Computed values

- chalcopyrite zinc tin diphosphide: vdW-DF3-opt2 mean atomic volume 23 Å3/atom
- CrCo2Pt3 (Cmmm): DFT (r2SCAN) μ_0M_s 0.66 T, Fermi-level spin polarization -6 %
- RbAlSi (P6_3/mmc): DFT (PBEsol) (remark: doubtful) ε(0) 20
- SrAs (P-62m): r²SCAN and r²SCAN+rVV10 (remark: signs depend on the cell's orientation) optical-phonon contribution to the Pockels tensor element r11 -0.06 pm/V
- ZnMo2O7 (P2_1): DFT (r2SCAN) vibrational Helmholtz energy A_vib at 50 K 71 meV atom⁻¹, vibrational Helmholtz energy A_vib at 100 K 68 meV atom⁻¹, vibrational Helmholtz energy A_vib at 200 K 55 meV atom⁻¹, vibrational Helmholtz energy A_vib at 298 K 35 meV atom⁻¹, vibrational Helmholtz energy A_vib at 600 K -62 meV atom⁻¹, vibrational Helmholtz energy A_vib at 1000 K -244 meV atom⁻¹
- ScIn3GaN5 (R3m), biaxially strained by -1.5% in the (0001) plane: hybrid DFT (HSE06) mean atomic volume 14 Å3/atom
- cubic sodium wolframate: revPBE (remark: of the electrons alone, at long wavelengths) refractive index n 1.64, birefringence magnitude 0.000 [experimental value: refractive index = 1.679 (powder, at 589 nm, grain immersion)]
- WSSe (R3m), +1.5% biaxial strain in the (0001) plane, other dimensions held: rev-vdW-DF2 lowest optical phonon frequency at Γ (imaginary shown as negative) 197.0 cm^-1
- Cd3ZnTe4 (Pm), neutral tellurium vacancy (site 3 of 4), 32 atoms per supercell: hybrid DFT (HSE06) calculated maximum gap around the Fermi energy 1.898 eV, calculated energy gap between occupied and unoccupied states 1.898 eV
- Hf2Co5GaB2 (P4/mbm): DFT (r2SCAN) Fermi-level DOS including spin-orbit effects 0.35 per eV per atom
- KNa2ZnF5 (Immm): DFT (r2SCAN) shortest Zn–F bond length 1.96 angstrom, shortest Na–F bond length 2.23 angstrom, shortest K–F bond length 2.88 angstrom
- Sr4Sb2O (I4mm), in the Sr4Bi2O lattice: DFT-LDA (remark: doubtful) average electronic part of the relative permittivity 9.665, mean long-wavelength refractive index 3.109
- Cs2Se5 (P212121): r²SCAN+rVV10 C11 24.4 GPa, C12 8.4 GPa, C13 8.5 GPa, C22 29.9 GPa, C23 7.0 GPa, C33 24.6 GPa
- Zr2Ni2Si3 (C2/m): DFT (r2SCAN) K0 143 GPa
- In2AsP (I-42d): r²SCAN and r²SCAN+rVV10 highest LO frequency of the IR-active modes 334 cm^-1
- Ru3Ir5 (I-4m2): DFT (r2SCAN) interband contribution to ε2 at 0.5 eV 81, interband contribution to ε2 at 0.75 eV 53, interband contribution to ε2 at 1 eV 52, interband contribution to ε2 at 1.25 eV 47, interband contribution to ε2 at 1.5 eV 44, interband contribution to ε2 at 2 eV 40
- Si1−xGex (x = 0.78125)/Si interface grown on Si0.75Ge0.25(110): HSE06 + spin-orbit coupling conduction band lineup (Si measured from Si0.21875Ge0.78125) -0.298 eV, valence band lineup (Si0.21875Ge0.78125 measured from Si) 0.719 eV, calculated band gap Eg of Si0.21875Ge0.78125 0.631 eV, calculated band gap Eg of Si 1.052 eV
- hedenbergite (CaFeSi2O6): r²SCAN+U total magnetic moment per atom 0.0 Bohr magnetons per atom
- Cu2BeO2 (I4/mmm), temperature: 300, grain: 20: r²SCAN+U κph ∥ c (300 K, BTE, r2SCAN with Hubbard U) 28.49 W/m·K
- SnTe8Se7O32 (P1): r²SCANh total magnetic moment per atom 0.0 Bohr magnetons per atom
- pyrite-type platinum diantimonide, biaxially strained by -2.25% in the (001) plane: DFT-LDA mean atomic volume 22 Å3/atom [experimental value: unstrained PtSb2 (Pa-3): volume = 22.28 Å³/atom (diffraction)]
- V2Fe3Pt4 (C2/m): DFT (r2SCAN) K0 203 GPa
- Au7Zn5 (C2/m): DFT (r2SCAN) calculated E_gap with SO coupling 0.00 eV
- La2Rh5GaB2 (P4/mbm): DFT (r2SCAN) average Bader charge of La 1.42 e, average Bader charge of Rh -0.52 e, average Bader charge of Ga 0.18 e, average Bader charge of B -0.20 e